First ionization energy
- uranium: 6.19 eV
- neptunium: 6.27 eV
- plutonium: 6.03 eV
- americium: 5.97 eV
- Cm: 5.99 eV
- Bk: 6.20 eV
- Cf: 6.28 eV
- Es: 6.37 eV
- No: 6.63 eV
- Lr: 4.96 eV